Task: estimate the r2SCAN+rVV10 result for orthorhombic LiLaSnSe4 in Ama2, orthorhombic.
Answer: calculated density 5.14 g cm⁻³, energy relative to the most stable decomposition products 30 meV atom⁻¹ and cohesive energy per atom 4.20 eV/atom

Task: estimate the PBE result for wurtzite ZnO in P63mc (+1.5% biaxial strain in the (0001) plane).
Answer: atomic volume 12.6 Å³/atom
As measured, unstrained ZnO (P63mc) has a volume of 11.90 Å³/atom (293 K, diffraction).